{"formula": "AlB2", "sg": "P6/mmm", "case": "+1% uniaxial strain along [0001], other dimensions held", "xc": "DFT-LDA", "remark": "without LO-TO splitting", "ω_max(Γ) [1/cm]": 1006, "experimental value": "unstrained AlB2 (hexagonal AlB2-type, P6/mmm): highest zone-centre phonon = 980 cm⁻¹ (Raman scattering)"}
{"formula": "RbBeUS4", "sg": "P2_1/m", "xc": "DFT (r2SCAN)", "electric field gradient V_zz at Rb [×10²¹ V/m²]": 3.06, "Rb-site field-gradient asymmetry parameter": 0.77, "magnitude of C_Q(Rb) [MHz]": 9.87, "highest ν_NQR(Rb) [MHz]": 5.39, "electric field gradient V_zz at Be [×10²¹ V/m²]": -0.086, "Be-site field-gradient asymmetry parameter": 0.39}
{"formula": "TaV2In", "sg": "P4/mmm", "xc": "DFT (r2SCAN)", "mean atomic volume [Å3/atom]": 16.9}
{"formula": "Ca2GaSi3", "sg": "Fmmm", "xc": "DFT (r2SCAN)", "intensity reflection coefficient at 450 nm [%]": 36, "intensity reflection coefficient at 550 nm [%]": 24, "intensity reflection coefficient at 633 nm [%]": 44, "intensity reflection coefficient at 650 nm [%]": 49}
{"formula": "Ti5Nb5P6", "sg": "Amm2", "xc": "DFT (r2SCAN)", "ρλ along the worst axis [×10⁻¹⁶ Ω m²]": 31.4}
{"formula": "SrIr2Sn2", "sg": "P4/nmm", "xc": "DFT (r2SCAN)", "average net Bader charge per Sr atom [e]": 1.44, "average net Bader charge per Ir atom [e]": -1.25, "average net Bader charge per Sn atom [e]": 0.53}
{"formula": "PtBi2", "sg": "Pnnm", "case": "(001) surface, 10.4 Å film", "xc": "HISS+SOC", "remark": "doubtful", "electronic density of states near the Fermi level (within about 0.2 eV) [states/eV per atom]": 0.442}
{"formula": "La3ZnSn3", "sg": "C2/m", "xc": "DFT (r2SCAN)", "elastic constant C11 [GPa]": 107, "elastic constant C12 [GPa]": 37.4, "elastic constant C13 [GPa]": 21.9, "elastic constant C22 [GPa]": 90.6, "elastic constant C23 [GPa]": 51.7, "elastic constant C33 [GPa]": 109}
{"formula": "layered perovskite Sr2TiO4", "xc": "hybrid DFT (HSE06)", "calculated lowest direct bandgap [eV]": 3.72, "calculated E_g (with SOC) [eV]": 3.54, "experimental value": "band gap = 3.46 eV (K2MgF4-type layered perovskite, powder, diffuse reflectance spectroscopy)"}
{"formula": "BaMg2AgGa", "sg": "I4mm", "case": "on the lattice of BaMg2InGa", "xc": "DFT (PBEsol)", "electronic density of states near the Fermi level (within about 0.2 eV) [states/eV per atom]": 0.890, "unscreened plasma energy averaged over polarisation directions [eV]": 4.021, "unscreened plasma energy in the basal plane [eV]": 3.876, "Drude plasma frequency for light polarized along c [eV]": 4.297, "ρ_0λ averaged over transport directions [10⁻¹⁶ Ω m²]": 13.85, "ab-plane ρ × λ [10⁻¹⁶ Ω m²]": 12.66}
{"formula": "Ge9C", "sg": "R3m", "case": "+0.8% uniaxial strain along [0001]", "xc": "DFT (r2SCAN)", "softest optical mode frequency at q = 0 (negative if unstable) [1/cm]": 51.27}
{"formula": "Ba2TiAs3 (100)", "sg": "Cmcm", "case": "outermost layer BaAs, subsurface TiAs", "xc": "r2SCAN+rVV10", "work function Φ [eV]": 2.13}
{"formula": "Zr2WO4(PO4)2", "sg": "Pbcn", "case": "Nb on Zr's site", "xc": "r2SCAN with HSE06 band edges", "remark": "further charges may be stable", "zero-phonon line for hole capture in charge state 0 [eV]": 3.71, "Franck–Condon shift for hole capture at charge 0 [eV]": 0.84, "average phonon energy ⟨ħω⟩ for hole trapping at a defect of charge 0 [meV]": 107, "lower bound to the Huang-Rhys S factor for hole capture at a centre in charge state 0": 7.9, "emission peak energy for radiative hole capture in charge state 0 [eV]": 2.87}
{"formula": "Fe2Co", "sg": "I4/mmm", "xc": "DFT (r2SCAN)", "current spin polarization (I_maj − I_min)/(I_maj + I_min) [%]": 71, "minimum plasma frequency over all directions [eV]": 6.66, "ω_p (maximum over directions) [eV]": 6.80, "resistivity–MFP product [10⁻¹⁶ Ω m²]": 10.3, "resistivity–mean free path product along the most favorable axis [10⁻¹⁶ Ω m²]": 9.8, "highest ρλ among the transport axes [10⁻¹⁶ Ω m²]": 11.4}
{"formula": "Fe2Al3Si", "sg": "Fd-3m", "xc": "DFT (r2SCAN)", "Fe 3d projected DOS at the Fermi level (states/eV per Fe atom)": 0.60, "Al 3p projected DOS at the Fermi level (states/eV per Al atom)": 0.11, "Si 3p projected DOS at the Fermi level (states/eV per Si atom)": 0.12}
{"formula": "BaIrCuGa", "sg": "R3m", "xc": "DFT (r2SCAN)", "magnitude of C_Q(Cu) [MHz]": 37.2, "highest ν_NQR(Cu) [MHz]": 18.6, "electric field gradient V_zz at Ga [×10²¹ V/m²]": 14.4, "Ga-site field-gradient asymmetry parameter": 0.00, "magnitude of C_Q(Ga) [MHz]": 59.6, "highest ν_NQR(Ga) [MHz]": 29.8}
{"formula": "Ca5MnCl12", "sg": "C2/m", "xc": "r2SCAN+U+rVV10", "average electron effective mass [m0]": 3.80}
{"formula": "K2LiAlH6", "sg": "R-3m", "case": "hydrogen self-interstitial, in equilibrium with the phases into which the crystal would decompose", "xc": "r2SCAN with HSE06 band edges", "defect formation energy of the +1 charge state for E_F at the valence band edge [eV]": -0.33, "defect formation energy of the -1 charge state for E_F at the valence band edge [eV]": 5.09}
{"formula": "ScBr2I", "sg": "C2/m", "case": "-1.2% biaxial strain in the (001) plane", "xc": "rev-vdW-DF2", "hole effective mass m_h* harmonically averaged over directions [m0]": 0.682, "elastic strain energy [meV per atom]": 1.591, "mean in-plane stress σ_∥ (positive = tensile) [GPa]": -0.586}
{"formula": "Fm-3m NaI(110)/F-43m GaAs(110) stack", "xc": "r2SCAN+rVV10", "ideal work of separation [J/m^2]": 0.259, "shortest nearest-neighbour distance across the interface [Å]": 2.78, "interface dipole [eV]": -0.415}
{"formula": "NiOF3", "sg": "P-1", "xc": "r2SCAN+U+rVV10", "m*_h (18° off [101]) [m0]": 20}
{"formula": "MoCr", "sg": "Pm-3m", "xc": "DFT (r2SCAN)", "Mo 4d projected DOS at the Fermi level (states/eV per Mo atom)": 0.44, "Cr 3d projected DOS at the Fermi level (states/eV per Cr atom)": 0.46}
{"formula": "Cs2SnTe3O12", "sg": "R-3m", "xc": "r2SCAN + spin-orbit coupling", "r²SCAN bandgap including SOC [eV]": 1.61}
{"formula": "Mn2CoSn", "sg": "F-43m", "case": "-1.2% uniaxial strain along [111]", "xc": "optB88-vdW", "electronic density of states near the Fermi level (within about 0.2 eV) [states/eV per atom]": 1.409, "average band velocity magnitude at E_F [10⁵ m/s]": 1.980, "spin polarization near the Fermi level [%]": -57.78, "maximum spin magnetic moment on a single atom [μ_B]": 3.115}